{"compound": "Sr2Ag6Al3", "space_group": "R-3c, no. 167", "method": "r2SCAN", "energy width ΔE of the hyperbolic window [eV]": 0.00, "average interband ε₂ between 800 and 2500 nm": 47}
{"compound": "Nb2Ni2Zn3", "space_group": "C2/m, no. 12", "method": "PBEsol", "electronic DOS in a window of about ±0.2 eV centered on the Fermi energy [states/eV per atom]": 0.650}
{"compound": "Sc2Zn3Ge3", "space_group": "Pmmm, no. 47", "method": "r2SCAN", "bulk modulus [GPa]": 88}
{"compound": "Ba2AuZn3Ge4", "space_group": "P-4m2, no. 115", "method": "r2SCAN", "bulk modulus [GPa]": 63}
{"compound": "Y2AlSi2", "space_group": "P4/mbm, no. 127", "method": "r2SCAN", "volume-normalized absorption cross section of a small nanosphere in water (400–700 nm) [μm²/μm³]": 10, "volume-normalized absorption cross section of a small nanosphere in water (700–1350 nm) [μm²/μm³]": 4.6}
{"compound": "paratellurite (tellurium dioxide)", "system": "V_O, in the growth environment that most promotes this defect", "method": "r2SCAN with HSE06 band edges", "remark": "further charges may be stable", "E_form at the VBM (q = +2) [eV]": -2.64, "E_form at the VBM (q = +1) [eV]": -0.68, "E_form at the VBM (q = 0) [eV]": 1.09}
{"compound": "SrZnO2", "space_group": "Pna21", "method": "GW (G0W0 from r2SCAN)", "calculated minimum direct band gap [eV]": 4.13, "quasiparticle renormalization factor Z at the VBM": 0.76, "QP weight at the CBM": 0.84, "calculated band gap in the presence of spin-orbit coupling [eV]": 4.13, "calculated smallest direct gap including spin–orbit coupling (SOC) [eV]": 4.13, "expt.": "SrZnO2 (Pnma): band gap = 3.95 eV (nanostructure, optical absorption edge)"}
{"compound": "MgZn7S8", "space_group": "P3m1, no. 156", "system": "neutral Mg_Zn (site 1 of 3), periodic cell with 32 atoms", "method": "HSEsol", "calculated max. energy gap near EF [eV]": 3.465, "calculated energy gap between occupied and unoccupied states [eV]": 3.465}
{"compound": "Ta2Mo2S7Te", "space_group": "P3m1, no. 156", "system": "uniaxial strain ∥ [1-100]: +0.5%", "method": "rev-vdW-DF2", "electronic DOS in a window of about ±0.4 eV centered on the Fermi energy [states/eV per atom]": 0.370, "strain energy per atom [meV per atom]": 0.249, "uniaxial stress (tension positive) [GPa]": 0.866}
{"compound": "GeSiC2", "space_group": "R3m", "method": "LAK", "calculated band-gap energy [eV]": 1.0}
{"compound": "Zr2ON2", "space_group": "Pnma, no. 62", "method": "r2SCAN", "electric field gradient Vzz at O [×10²¹ V/m²]": 2.14, "asymmetry parameter η of the O EFG tensor": 0.29, "O quadrupolar coupling constant CQ (absolute value) [MHz]": 1.32, "frequency of the uppermost O NQR line [MHz]": 0.390}
{"compound": "NdBi2O4Br", "space_group": "P4/mmm, no. 123", "system": "Se_Br, in the growth environment that most promotes this defect", "method": "r2SCAN with HSE06 band edges", "E_form at the VBM (q = 0) [eV]": 0.62, "E_form at the VBM (q = -1) [eV]": 1.73}
{"compound": "Ir2SnPb", "space_group": "P-6m2, no. 187", "method": "MS2", "remark": "doubtful: it includes the strain energy of another functional's geometry", "formation enthalpy [eV/atom]": 0.0}
{"compound": "BiSn4Te5", "space_group": "I4/m, no. 87", "method": "r2SCAN+rVV10", "remark": "elastically unstable", "elastic stiffness C16 [GPa]": 19.8}
{"compound": "C4H3ClO4", "space_group": "P21/c, no. 14", "method": "r2SCAN+rVV10", "C 2p orbital occupancy per atom": 2.3, "centre of gravity of the occupied C 2p states with respect to the top of the valence band [eV]": -5.16, "H 1s orbital occupancy per atom": 0.5, "centre of gravity of the occupied H 1s states with respect to the top of the valence band [eV]": -6.91, "O 2p orbital occupancy per atom": 4.7, "centre of gravity of the occupied O 2p states with respect to the top of the valence band [eV]": -3.63}
{"compound": "C15 YFe2", "space_group": "Fd-3m, no. 227", "system": "(1 1 0) surface, top layer YFe, then Fe", "method": "r2SCAN", "work function φ [eV]": 3.1}
{"compound": "CeAg3Br2Cl6", "space_group": "C2/m, no. 12", "method": "r2SCAN+rVV10", "occupied Br 4p band center relative to the Fermi level [eV]": -2.12, "Cl 3p orbital occupancy per atom": 5.4, "occupied Cl 3p band center relative to the Fermi level [eV]": -2.88}
{"compound": "Pt3Ag7", "space_group": "Pmm2, no. 25", "system": "(1 1 0) surface, film 4.6 angstroms in thickness", "method": "HSE06", "remark": "doubtful: it includes the strain energy of another functional's geometry", "surface energy [J m-2]": 1.0}
{"compound": "W5Ru3", "space_group": "Pm", "method": "MACE-MPA-0 (machine-learned potential)", "volume per atom [A^3/atom]": 15}
{"compound": "Rb3Tl2I5", "space_group": "C2/m, no. 12", "method": "r2SCAN+rVV10", "centre of gravity of the occupied I 5p states with respect to the top of the valence band [eV]": -1.10}
{"compound": "Y3Ru2In", "space_group": "P4/mmm, no. 123", "system": "biaxially strained by -2% in the (110) plane", "method": "r2SCAN", "electronic DOS in a window of about ±0.2 eV centered on the Fermi energy [states/eV per atom]": 0.497, "strain energy per atom [meV per atom]": 8.068, "average in-plane stress (tensile positive) [GPa]": -3.107}
{"compound": "Ag2Al2Te3Se", "space_group": "C2", "method": "r2SCAN+rVV10", "electric field gradient Vzz at Ag [×10²¹ V/m²]": 3.17, "asymmetry parameter η of the Ag EFG tensor": 0.20, "electric field gradient Vzz at Al [×10²¹ V/m²]": -0.20, "asymmetry parameter η of the Al EFG tensor": 0.39, "Al quadrupolar coupling constant CQ (absolute value) [MHz]": 0.726, "frequency of the uppermost Al NQR line [MHz]": 0.212}
{"compound": "NaTiW5Si12N24", "space_group": "Pm, no. 6", "method": "r2SCAN+rVV10", "magnetic moment [μB/atom]": 0.0}
{"compound": "MgSnS2", "space_group": "P4/nmm, no. 129", "method": "LDA", "remark": "doubtful: it includes the strain energy of another functional's geometry", "formation enthalpy [eV/atom]": -1.1}
{"compound": "ScCo2CP", "space_group": "Cmcm, no. 63", "system": "(0 0 1) surface, top layer half a plane of ScP, then Co", "method": "r2SCAN", "outward relaxation of surface Sc atoms relative to the slab center [Å]": -0.19, "outward relaxation of surface P atoms relative to the slab center [Å]": -0.04}
{"compound": "Rh3CoCu6Al2", "space_group": "Cm, no. 8", "method": "SevenNet-0 (machine-learned potential)", "remark": "without LO-TO splitting", "ω_max(Γ) [cm^-1]": 331}
{"compound": "PrNdS2F2", "space_group": "P4mm", "method": "HSE06", "remark": "4f levels left out", "calculated band-gap energy [eV]": 2.2}
{"compound": "TlBeInF4", "space_group": "P21/m, no. 11", "method": "HSE06", "calculated minimum direct band gap [eV]": 2.84, "calculated band gap in the presence of spin-orbit coupling [eV]": 2.36, "calculated smallest direct gap including spin–orbit coupling (SOC) [eV]": 2.79}
{"compound": "SbSO", "space_group": "I4/mmm", "system": "-2% uniaxial strain along [110]", "method": "r2SCAN+D3(BJ)-ATM+SOC", "volume per atom [A^3/atom]": 17}
{"compound": "Sr2Ca6La", "space_group": "P-6m2", "method": "r2SCAN", "mean Bader charge on lanthanum atoms [e]": -1.09}
{"compound": "lithium borohydride monoammoniate", "space_group": "Pnma, no. 62", "system": "S_N", "method": "r2SCAN+rVV10 with HSE06 band edges", "(−1/+1) charge transition level above the VBM [eV]": 3.81, "(−1/+1) charge transition level below the CBM [eV]": 3.57}
{"compound": "Ag2ZnGeS2Se2", "space_group": "Fmm2", "method": "SevenNet-0 (machine-learned potential)", "wavenumber of the lowest-lying optical phonon at the Brillouin zone centre (negative if imaginary) [cm^-1]": 40.83}